r²SCAN+rVV10, harmonic run on Fr2CsTe2 in R-3m finished: ratio of the lowest phonon gap's upper edge to its lower (1 if there is no gap) by r2SCAN = 1.81, zero-point energy by r2SCAN = 10.0 meV per atom, vibrational entropy at 298 K by r2SCAN = 311.0 J/(mol K)
PBEsol, harmonic run on DyPdSb in P63mc finished: vibrational entropy at 298 K by PBEsol = 123.3 J/(mol K), lowest phonon among the waves that double the cell (negative if imaginary) by PBEsol = 52 cm⁻¹, highest phonon at Γ without the LO shift by PBEsol = 173 cm⁻¹, mean phonon frequency by PBEsol = 118 cm⁻¹, zero-point energy by PBEsol = 21.9 meV per atom, ratio of the lowest phonon gap's upper edge to its lower (1 if there is no gap) by PBEsol = 1
PBEsol, harmonic, at constant volume run on SrMgBiH in R-3m, element: Sr finished: harmonic heat capacity at 298 K by PBEsol = 82.8 J/(mol K)
a learned potential, harmonic, at constant volume, on a structure that the potential relaxed and DFT didn't run on trisodium orthovanadate (Na3VO4) in P-42_1c finished: harmonic heat capacity at 298 K by a learned potential = 158.4 J/(mol K); vs measured: Na3VO4 (phase not stated): heat capacity 164.6 J/(mol K) (295.99 K)
PET-OMAD-S (machine-learned potential) run on K4ZnP2 in R-3m finished: mean linear thermal expansion coefficient at 300 K = 28.07 10⁻⁶/K, thermal expansion coefficient across the c axis at 300 K = 34.61 10⁻⁶/K, thermal expansion coefficient along the c axis at 300 K = 15.00 10⁻⁶/K, mean Grüneisen parameter at 300 K = 1.238, heat capacity at constant pressure at 300 K = 172.34 J/(mol K), entropy at 298.15 K = 291.27 J/(mol K)
PBEsol, quasi-harmonic to first order, at constant pressure run on rock-salt ScP in Fm-3m finished: heat capacity at constant pressure at 300 K by PBEsol = 44.8 J/(mol K)
PBEsol, quasi-harmonic to first order, at constant pressure, with the electrons' part, if any run on InMo3Te3 in P63/m finished: heat capacity at constant pressure at 300 K by PBEsol = 170.8 J/(mol K)
PBEsol, harmonic run on La4Si3 in I-43d finished: ratio of the lowest phonon gap's upper edge to its lower (1 if there is no gap) by PBEsol = 1.24, zero-point energy by PBEsol = 25.7 meV per atom, vibrational entropy at 298 K by PBEsol = 273.0 J/(mol K)
self-consistent phonons (a learned potential corrected by PBEsol, on DFT's structure as the potential relaxed it when warm) run on Nb2RuH2 in I4/mmm, temperature: 300 finished: vibrational entropy at 300 K by SCPH in a potential corrected to PBEsol = 109.5 J/(mol K)
GGA-PBEsol run on BeRh in Pm-3m finished: mean linear thermal expansion coefficient at 300 K = 8.681 10⁻⁶/K, mean Grüneisen parameter at 300 K = 1.795, heat capacity at constant pressure at 300 K = 42.36 J/(mol K), entropy at 298.15 K = 44.02 J/(mol K)
r²SCAN, harmonic, at constant volume run on CaCu3Zn2 in P6/mmm finished: harmonic heat capacity at 298 K by r2SCAN = 142.8 J/(mol K)
r²SCAN, harmonic, at constant volume run on Mg3V2B2O4 in R-3m finished: harmonic heat capacity at 298 K by r2SCAN = 194 J/(mol K)
GGA-PBEsol run on BaCd in Pm-3m finished: mean linear thermal expansion coefficient at 300 K = 19.29 10⁻⁶/K, mean Grüneisen parameter at 300 K = 1.197, heat capacity at constant pressure at 300 K = 51.56 J/(mol K), entropy at 298.15 K = 113.06 J/(mol K)
GGA-PBEsol run on ZrPtGe in F-43m finished: lowest optical phonon at the zone centre (negative if imaginary) = 177.6 cm⁻¹, mean electronic relative permittivity = 17.25, mean linear thermal expansion coefficient at 300 K = 6.859 10⁻⁶/K, mean Grüneisen parameter at 300 K = 1.614, heat capacity at constant pressure at 300 K = 71.37 J/(mol K), entropy at 298.15 K = 99.60 J/(mol K)
GGA-PBEsol run on alpha-wolfram (W) finished: mean linear thermal expansion coefficient at 300 K = 4.392 10⁻⁶/K, mean Grüneisen parameter at 300 K = 1.694, heat capacity at constant pressure at 300 K = 24.19 J/(mol K), entropy at 298.15 K = 33.04 J/(mol K); vs measured: linear thermal expansion coefficient 4.3 10⁻⁶/K (fibre), Grüneisen parameter 1.62 (bcc, 298 K, from expansion, compressibility and heat capacity), heat capacity 24.8 J/(mol K) (bcc, 298 K), standard entropy 32.6 J/(mol K) (298.15 K, evaluated compilation)
GGA-PBEsol run on InAlSb2 in P-4m2 finished: lowest optical phonon at the zone centre (negative if imaginary) = 48.01 cm⁻¹, mean linear thermal expansion coefficient at 300 K = 4.214 10⁻⁶/K, mean Grüneisen parameter at 300 K = 0.495, heat capacity at constant pressure at 300 K = 94.28 J/(mol K), entropy at 298.15 K = 155.84 J/(mol K)